Calculated properties

compound, space group, functional, calculated bandgap [eV], experiment
LiClO4·H2O, P1, HSE06, 7.97, -
scheelite-type PbWO4, I41/a, HSE06, 4.59, band gap 4.7 eV (thermoluminescence and photocurrent)